Calculated properties

According to r2SCAN+rVV10, monoclinic TlNbOBr4 (C2, #5) (remark: without LO-TO splitting) has a top zone-centre optical mode of 694 1/cm.
In the lab, AlPO4 (P3121) shows a volume of 12.89 Å³/atom (diffraction). At the OFR2 level, cristobalite-type aluminum phosphate (I-4, #82) shows a V/N of 14.9 Å3/atom.
Experiment gives Ta2O5 (phase not stated) a surface electron affinity of 3.3 eV. At the HSE level, the (20-1) surface of B-Ta2O5 (C2/c) (ending in O over O (out of 3 O), Ta, O, 2 O (out of 3 O) and Ta, from the bulk band edges) shows a surface EA of 5.79 eV.
According to HSE, the (110) facet of tetragonal In2SnS (I-42d, #122) (4.4 Å film) has a calculated direct gap Eg,dir of 1.886 eV.